* tetragonal Mg7MnO8 (P4/mmm, no. 123), [110] axis strained uniaxially by -1%: HSE optical reflectance for 589 nm light 6.143 %, n at 589 nm 1.659, 589 nm extinction coefficient 0.000, n at 193 nm 1.880, 193 nm extinction coefficient 0.032
* tetragonal LaCu2Sb2O4S2 (I4/mmm, no. 139): r2SCAN+rVV10 DOS at E_F with SOC 0.27 per eV per atom
* amorphous SiLaYON (24.2 at.% Si, 8.7 at.% La, 6.7 at.% Y, 38 at.% O and 22.3 at.% N): HSE (remark: a learned potential made the glass) theoretical energy gap including band tails 4.162 eV
* R-3m Bi2Te2Se(0001) on P63/mmc BN(0001): r2SCAN+rVV10 with HSE06 band edges valence band discontinuity ΔE_v (positive if higher in the film) 1.37 eV
* ScMn2Al5 (I4/mmm): r²SCAN DOS within ~0.2 eV of E_F 0.432 states/eV per atom, spin polarisation of the electronic states near the Fermi level -23.21 %, maximum atom-resolved spin moment 3.171 Bohr magnetons
* Ti6N5 (C2/m), (110) surface, 4.3 Å film: HSE DOS within ~0.2 eV of E_F 0.581 states/eV per atom
* tetragonal TiGaAl (I41/amd, no. 141): r²SCAN electron occupation of the 3p subshell per aluminum atom 2.2, centroid of the occupied Al 3p PDOS (E_F = 0) -3.54 eV
* orthorhombic LaMgPdGa2 (Imm2, no. 44): r²SCAN elastic constant C11 122 GPa, elastic constant C12 36.4 GPa, elastic constant C13 61.9 GPa, elastic constant C22 138 GPa, elastic constant C23 66.3 GPa, elastic constant C33 118 GPa
* MgBeSn2As4 (I-4), holes: HSE06 with spin–orbit coupling highest power factor normalised by the relaxation time at 300 K with a Seebeck coefficient of magnitude no less than 100 microvolts per K 6.4 ×10¹⁰ W/(m K² s), highest power factor normalised by the relaxation time at 600 K with a Seebeck coefficient of magnitude no less than 100 microvolts per K 26 ×10¹⁰ W/(m K² s)
* tetragonal RbLaSe4 (P4/nbm, no. 125): r2SCAN with spin–orbit coupling valence-band spin splitting 0.00 meV, valence-band spin-splitting coefficient α 0.00 eV Å, CB spin splitting 0.00 meV, conduction-band spin-splitting coefficient α 0.00 eV Å
* hexagonal TiN (P63/mmc, no. 194): HSE (remark: doubtful: it includes the strain energy of another functional's geometry) heat of formation -1.66 eV/atom; vs experiment: TiN (rock-salt (B1), Fm-3m): formation enthalpy = -338 kJ/mol (293 K)
* rhombohedral Ga2Al2PAs3 (R3m, no. 160): GGA-PBEsol (remark: without LO-TO splitting) top zone-centre optical mode 377 1/cm
* MoMnSb (F-43m): r²SCAN Mn–Sb nearest-neighbor distance 2.55 Å, Mo–Mn nearest-neighbor distance 2.55 Å
* β-Ga2O3 (C2/m), Li on Ga's site next to S on O's site: r²SCAN (remark: Li_Ga–S_O(+6) may not be converged; Li_Ga–S_O(+4) has rearranged away from the named sites) (6+/4+) transition level above the valence band -0.52 eV
* (100) orthorhombic CdIn2Pb3 surface (Cmmm, no. 65): r²SCAN surface energy per unit area 0.35 J m⁻²
* Sr3CaTe4 (Cmmm): r2SCAN+rVV10 heat of formation -2.00 eV/atom
* orthorhombic MgB2C2 (Cmce, no. 64): r²SCAN theoretical volume deformation potential of the minimum direct band gap -0.53 eV, bulk modulus B 144 GPa
* GdO2 (C2/m): r²SCAN E_hull 0.0 meV atom⁻¹, atomization energy per atom 6.36 eV/atom, density ρ 7.79 g/cm3
* trigonal SnMn3STe3 (P3m1, no. 156): r²SCAN volume per atom 32.1 Å3/atom
* ScCoNiZn (F-43m): r²SCAN T_CW -250 K, magnon band width 258 meV, lowest spin-wave speed c_min 57 km s⁻¹
* monoclinic MoO3 (Pc, no. 7), CB electrons: r2SCAN with spin–orbit coupling (S²σ/τ)_max at T = 300 K 17 ×10¹⁰ W/(m K² s), (S²σ/τ)_max at T = 600 K 37 ×10¹⁰ W/(m K² s), (S²σ/τ)_max at T = 900 K 48 ×10¹⁰ W/(m K² s)
* tetragonal HfZrRh (P4/nmm, no. 129): r²SCAN DOS(E_F) 0.69 per eV per atom
* KAgZnS2 (P2/c): DD-RSH-CAM theoretical lowest direct bandgap 3.497 eV
* cubic Sr2N (Fd-3m, no. 227): r2SCAN+rVV10 shear modulus 18.2 GPa, Young's modulus of elasticity 46.7 GPa, Poisson's ratio (μ) 0.28, density ρ 3.70 g/cm3, bulk modulus B 35.2 GPa, universal elastic anisotropy index 0.95; vs experiment: Sr2N (R-3m): density = 3.547 g/cm³ (X-ray), bulk modulus = 33 GPa (synchrotron powder XRD in a diamond-anvil cell at room temperature)
* tetragonal CoGaCrO4 (P4122, no. 91), T = 300 K: r2SCAN+U 50% quantile of the κ_L-weighted phonon frequency distribution 69 1/cm, 90% quantile of the κ_L-weighted phonon frequency distribution 126 1/cm
* tetragonal Ba5Zn2Sn (I4/mcm, no. 140): r²SCAN heat of formation -0.36 eV/atom
* Ga(NO2)(NO3)4 (C2), (40-1) surface: r2SCAN+rVV10 (remark: may be polar) surface energy per unit area 0.28 J m⁻²
* monoclinic C4O6 (P21/c, no. 14), external pressure of 8 GPa: HSE06+D3(BJ) lowest Γ-point phonon frequency excluding acoustic modes (imaginary reported as negative) 37.26 1/cm
* rhombohedral Mg2TeSe (R-3m, no. 166): r²SCAN E_hull 76 meV atom⁻¹, atomization energy per atom 3.25 eV/atom, density ρ 4.53 g/cm3, SOC-corrected formation energy -1.185 eV/atom
* monoclinic MgHg2Zn3S6 (Cm, no. 8): PET-OMAD-S (machine-learned potential) lowest Γ-point phonon frequency excluding acoustic modes (imaginary reported as negative) 20.73 1/cm
* (101) tetragonal Al2CS surface (I-42d, no. 122), outermost layer a half-occupied layer of S, subsurface Al, from the bulk band edges: r²SCAN VBM depth below vacuum 6.15 eV
* tetragonal MnRh2O6 (P42/mnm, no. 136): r2SCAN+U average net Bader charge per Mn atom 2.04 e, average net Bader charge per Rh atom 1.72 e, average net Bader charge per O atom -0.91 e